First-principles data

Task: estimate the HSE result for CaGe2VO7(001) surface (C2) (outermost layer O, subsurface O and CaV, from the bulk band edges).
Answer: surface electron affinity 3.9 eV

Q: What does r²SCAN give for C15 LaOs2 (Fd-3m)?
A: The density is 14.98 g/cm³, the energy above competing phases is 87 meV/atom, the cohesive energy is 6.75 eV/atom and the states at Fermi level is 1.07 per eV per atom.

Task: estimate the r²SCAN result for silver trifluoride (Pnma).
Answer: electrons per atom (filled shells, Ag 4d) 8.8, band centre from the valence band top (filled shells, Ag 4d) -3.59 eV, electrons per atom (filled shells, F 2p) 5.6 and band centre from the valence band top (filled shells, F 2p) -2.70 eV

Q: What does r²SCAN give for gallium vanadate (C2/m)?
A: The mean phonon frequency (Ga) is 231 cm-1, the mean phonon frequency (V) is 378 cm-1 and the mean phonon frequency (O) is 455 cm-1.

Task: estimate the PET-OMAD-S (machine-learned potential) result for IrMo4Ti5 (P4/mmm).
Answer: energy of formation -0.3 eV/atom

Task: estimate the G0W0 from r2SCAN, with spin-orbit coupling where it matters, averaged at 300 K, over all directions result for lead metaniobate (P-3).
Answer: mean hole mass by G0W0 0.75 mₑ

Q: What does r²SCAN give for In5AuCa6 (Cmmm)?
A: The resistivity times mean free path along worst axis is 16.5 ×10⁻¹⁶ Ω m².

Q: What does r²SCAN give for Au4Cu2La3 (C2/m)?
A: The volume is 23 Å³/atom.

Q: What does r²SCAN give for SnSc2P (R-3m)?
A: The elastic constant (C11) is 133 GPa, the elastic constant (C12) is 44.6 GPa, the elastic constant (C13) is 56.6 GPa, the elastic constant (C33) is 145 GPa, the elastic constant (C44) is 50.3 GPa and the elastic constant (C14) is 17.2 GPa.

Q: What does G0W0 from r2SCAN (with r2SCAN's spin-orbit coupling added) give for wurtzite magnesium telluride?
A: The theoretical least direct gap by G0W0 with spin-orbit coupling is 3.88 eV and the theoretical excess of the least direct gap over the band gap by G0W0 with spin-orbit coupling is 0.00 eV.

Q: What does r2SCAN + SOC give for n-type conduction in double perovskite BiYBa2O6?
A: The Seebeck coefficient at 300 K (doping 1e+18 per cm³) is -512 μV/K, the Seebeck coefficient at 300 K (doping 1e+19 per cm³) is -317 μV/K, the Seebeck coefficient at 300 K (doping 1e+20 per cm³) is -142 μV/K and the Seebeck coefficient at 300 K (doping 1e+21 per cm³) is -39 μV/K.

Task: estimate the r2SCAN + SOC result for CsZnCrTe3 (P21/m).
Answer: spin magnetisation 0.18 T

Task: estimate the r2SCAN+rVV10 result for LaCa3Te4 (Cmmm).
Answer: states at the Fermi level per eV per atom of its element (Ca 3d) 0.26, states at the Fermi level per eV per atom of its element (La 5d) 1.11, states at the Fermi level per eV per atom of its element (La 4f) 0.14, states at the Fermi level per eV per atom of its element (Te 5s) 0.002 and states at the Fermi level per eV per atom of its element (Te 5p) 0.037

Q: What does r2SCAN+U give for VNb2O4(210) surface (Pnnm) (remark: may be polar)?
A: The surface energy is 2.0 J/m2.

Q: What does HSE give for Cs2SrSiS4 (I-42m)?
A: The theoretical least direct gap is 3.97 eV and the theoretical band gap with spin-orbit coupling is 3.94 eV.

Task: estimate the HSE result for the (10-10) surface of Zr3RhNi2Ga3 (P-62m) (12.0 Å film).
Answer: theoretical band gap 0.0 eV

Task: estimate the r²SCAN result for Ag5MgCa6 (P2/m).
Answer: unscreened plasma energy of free electrons 5.37 eV, least unscreened plasma energy over polarisations 5.05 eV, lowest plasmon 10.01 eV, plasmonic quality −ε1/ε2 at 633 nm 1.1, sunlight absorbed by an opaque piece 29 % and daylight through a 10 nm film 52 %

Q: What does LDA give for anti-CdI2-type Ti2O (P-3m1) (+1% uniaxial strain along [0001])?
A: The density of states within about 0.2 eV of the Fermi level is 0.372 states/eV per atom and the mean Fermi velocity is 3.763 10⁵ m/s.

Q: What does r²SCAN give for RhNi3Ge4 (Pm)?
A: The volume is 14 Å³/atom.

Task: estimate the r²SCAN result for LaRuGa4 (Cmcm).
Answer: interband ε2 (0.5 eV) 81, interband ε2 (0.75 eV) 62, interband ε2 (1 eV) 42, interband ε2 (1.25 eV) 32, interband ε2 (1.5 eV) 28 and interband ε2 (2 eV) 23

Task: estimate the optB88-vdW result for CdO (Fm-3m) (-3% uniaxial strain along [001]).
Answer: volume 13 Å³/atom
In experiments on unstrained CdO (Fm-3m), the volume is 12.95 Å³/atom (diffraction).

Q: What does r2SCAN+rVV10 give for BiSnZn2Ba (P4/nmm)?
A: The colour CIELAB (L*) is 80, the colour CIELAB (a*) is -1, the colour CIELAB (b*) is 1 and the colour CIELAB (C*) is 2.

Q: What does GW (G0W0 from r2SCAN) give for Zn3CdSe4 (R3m) ((11-20) in-plane biaxial strain of +2.4%)?
A: The theoretical band gap is 1.7 eV.
Measurements on Zn3CdSe4 (alloy, F-43m) find a band gap of 2.46 eV (film, 15 K, photoluminescence).

Task: estimate the GGA-PBEsol result for Sn3Te2S2 (C2/m).
Answer: lattice constant a 15.12 Å, lattice constant b 4.032 Å, lattice constant c 6.844 Å, density 5.647 g/cm³, mean distance to the nearest neighbour 2.767 Å and β of the conventional cell 107.8 °